DFT results

Q: What does DFT (r2SCAN) give for AlBaRh (Pnma, orthorhombic)?
A: The elastic modulus c<sub>11</sub> is 70.1 GPa, the elastic modulus c<sub>12</sub> is 21.5 GPa, the elastic modulus c<sub>13</sub> is 17.7 GPa, the elastic modulus c<sub>22</sub> is 69.3 GPa, the elastic modulus c<sub>23</sub> is 14.5 GPa and the elastic modulus c<sub>33</sub> is 42.5 GPa.

Q: What does r²SCAN+SOC give for Na2CdSiS3Te (Cm)?
A: The volume is 25.3 Å³ per atom.

Q: What does r²SCAN + SOC give for AgCl<sub>3</sub>Cs<sub>2</sub> (Pnma, orthorhombic)?
A: The energy separation of the spin-split valence bands is 0.00 meV, the valence-band linear Rashba/Dresselhaus spin-splitting coefficient is 0.00 eV Å, the SOC-induced conduction-band spin splitting is 0.00 meV and the conduction band spin splitting parameter α<sub>c</sub> is 0.00 eV Å.

Q: What does HSE06 + SOC give for Ag2InAlSe4 (I-4)?
A: The intrinsic Seebeck coefficient at 900 K is -679 uV/K.

Task: estimate the r²SCAN+U result for PbCuF4 (I4/mcm).
Answer: volume 14.7 Å³ per atom

Q: What does DFT (r2SCAN) give for Al<sub>2</sub>Ca<sub>4</sub>Dy<sub>2</sub>NiO<sub>11</sub> (C2/m, monoclinic) (NSP calculation) (remark: 4f levels left out)?
A: The calculated direct band gap is 2.24 eV.

Q: What does hybrid DFT (HSE06) give for hemimorphite (Zn<sub>4</sub>Si<sub>2</sub>O<sub>7</sub>(OH)<sub>2</sub>·H<sub>2</sub>O)?
A: The calculated E<sub>g</sub> is 5.23 eV.

Task: estimate the DFT (r2SCAN) result for Cu<sub>3</sub>Mn<sub>2</sub>O<sub>4</sub>S<sub>4</sub>Sr<sub>4</sub> (Ibam, orthorhombic).
Answer: elastic modulus c<sub>44</sub> 56.7 GPa, elastic modulus c<sub>55</sub> 57.7 GPa and elastic modulus c<sub>66</sub> 62.4 GPa

Q: What does DFT (r2SCAN) give for La3AcRu (C2/m)?
A: The principal EFG component V<sub>zz</sub> at the Ac site is 17.6 ×10²¹ V/m², the Ac-site field-gradient asymmetry parameter is 0.55, the principal EFG component V<sub>zz</sub> at the Ru site is -20.4 ×10²¹ V/m², the Ru-site field-gradient asymmetry parameter is 0.24, the magnitude of e²qQ/h at the Ru site is 227 MHz and the highest Ru NQR frequency is 67.4 MHz.

Q: What does derived from HSE06, and from the study of doping limits (r²SCAN, against HSE06's band edges) give for AlAsGaP (R3m, rhombohedral)?
A: The energy span from the hole-doping limit to the electron-doping limit is 2.69 eV.

Task: estimate the HSE06 + SOC result for an Al<sub>0.625</sub>Ga<sub>0.375</sub>Sb/InAs<sub>0.875</sub>Sb<sub>0.125</sub> heterostructure, (001) orientation, at the in-plane lattice constant of GaAs<sub>0.125</sub>Sb<sub>0.875</sub>.
Answer: CBM of InAs<sub>0.875</sub>Sb<sub>0.125</sub> relative to Al<sub>0.625</sub>Ga<sub>0.375</sub>Sb -1.315 eV, VBM of Al<sub>0.625</sub>Ga<sub>0.375</sub>Sb relative to InAs<sub>0.875</sub>Sb<sub>0.125</sub> 0.227 eV, calculated band gap of Al<sub>0.625</sub>Ga<sub>0.375</sub>Sb 1.225 eV and calculated band gap of InAs<sub>0.875</sub>Sb<sub>0.125</sub> 0.137 eV

Task: estimate the MACE-MPA-0 (machine-learned potential) result for BaH<sub>4</sub>Ti (R-3m, rhombohedral).
Answer: G<sub>VRH</sub> 23.89 GPa, Young's modulus (Voigt–Reuss–Hill average) 59.81 GPa, elastic modulus C<sub>11</sub> 58.78 GPa, elastic modulus C<sub>12</sub> 22.46 GPa, elastic modulus C<sub>13</sub> 25.31 GPa and elastic modulus C<sub>33</sub> 113.2 GPa

Q: What does DFT (r2SCAN) give for Lu<sub>2</sub>O<sub>5</sub>Ti (Pnma, orthorhombic)?
A: The wavenumber ν̃ of the most intense IR line is 320 cm⁻¹, the intensity of the strongest IR band is 1871 km/mol, the total infrared intensity is 10118 km/mol and the highest LO frequency of the IR-active modes is 806 cm⁻¹.

Q: What does DFT (r2SCAN) give for C<sub>2</sub>Ge<sub>2</sub>TiV<sub>3</sub> (P3m1, trigonal)?
A: The rigidity modulus is 109 GPa, the Young's modulus of elasticity is 274 GPa, the Poisson's ratio is 0.26, the theoretical density is 6.35 g/cm³, the B is 187 GPa and the universal anisotropy index A^U is 0.51.

Task: estimate the DFT (r2SCAN) result for Ba2HfRuO6 (Fm-3m).
Answer: E<sub>form</sub> -2.84 eV atom⁻¹

Q: What does DFT (r2SCAN) give for NbSe<sub>3</sub>Ta (P2<sub>1</sub>/m, monoclinic)?
A: The principal EFG component V<sub>zz</sub> at the Ta site is 10.3 ×10²¹ V/m², the Ta-site field-gradient asymmetry parameter is 0.99, the magnitude of e²qQ/h at the Ta site is 786 MHz, the highest Ta NQR frequency is 151 MHz, the principal EFG component V<sub>zz</sub> at the Nb site is 3.22 ×10²¹ V/m² and the Nb-site field-gradient asymmetry parameter is 0.44.

Task: estimate the r²SCAN+D3(BJ) result for a neutral Ag vacancy (site 1 of 2) in PdAg2 (Pnma) (36-atom cell, Pd-rich) (remark: doubtful: it includes the strain energy of another functional's geometry).
Answer: ΔE<sub>f</sub> 1.30 eV

Task: estimate the r²SCAN+D3(BJ) result for Al<sub>2</sub>S<sub>4</sub>Te (C2/m, monoclinic) (remark: without LO-TO splitting).
Answer: highest optical phonon frequency at Γ 542 cm⁻¹

Task: estimate the r²SCAN shifted to the HSE06 gap result for KPrPdO3 (C2/m) (remark: 4f levels left out).
Answer: calculated blueshift of the absorption onset from the bandgap 1.01 eV, lowest photon energy with direct absorption coefficient α<sub>dir</sub> ≥ 10 μm⁻¹ 3.45 eV, direct absorption coefficient at 589 nm 0.00 per μm and photovoltaic efficiency limit of a 0.5 μm film from direct optical transitions 3.9 %

Task: estimate the HSE06 + SOC result for p-type conduction in O<sub>12</sub>Sc<sub>6</sub>Te (R-3, rhombohedral).
Answer: highest power factor normalised by the relaxation time at room temperature 18 ×10¹⁰ W/(m K² s), highest power factor normalised by the relaxation time at 600 K 27 ×10¹⁰ W/(m K² s) and highest power factor normalised by the relaxation time at 900 K 29 ×10¹⁰ W/(m K² s)

Q: What does SevenNet-0 (machine-learned potential) give for Sr-site Ba in CrB-type strontium monogermanide (1/16 substitution)?
A: The substitution energy E<sub>sub</sub> is 0.01 eV.

Q: What does PBE0 give for Y2ScInN4 (Cmmm) (+2.4% biaxial strain in the (001) plane, other dimensions held)?
A: The calculated E<sub>g</sub> is 2.49 eV.

Task: estimate the hybrid DFT (HSE06) result for F<sub>6</sub>GeMnTl<sub>2</sub> (Fm-3m, cubic).
Answer: calculated direct band gap 3.61 eV and calculated electronic band gap E<sub>g</sub> with SOC included 3.21 eV

Task: estimate the DD-RSH-CAM result for beta-cristobalite-type GeO2 (I-42d).
Answer: calculated minimum direct band gap 8.651 eV
Experiment gives GeO2 (rutile, P42/mnm) a band gap of 4.68 eV (10 K, optical absorption).